As measured, HfB2 (P6/mmm, Z = 1, powder) is found to have a unit cell volume of 29.71 Å³. As measured, Sr2Li3C6N6O6F (P63/m, Z = 2, 293 K, diffraction) is found to have a unit cell volume of 495.2 Å³. As measured, Ti3Sb (Pm-3n, 8 atoms per cell, polycrystal, 295 K, powder X-ray diffraction) is found to have a unit cell volume of 142.5 Å³. As measured, Cu9Ga4 (γ1, D8(1-3), P-43m, Z = 4, ordered, 30-37% Ga, stable below 645 C) is found to have a unit cell volume of 660.8 Å³.